Computed values

crystal & space group & observed & theory & theoretical band gap E_g [eV] \\
\hline
KRb3S2 & P4_2/mcm & - & HSE06 & 2.99 \\
Ca3Cu2O4Cl2 & I4/mmm & band gap = 1.4 eV (single crystal, 77 K, scanning tunnelling spectroscopy) & r2SCAN & 0.50 \\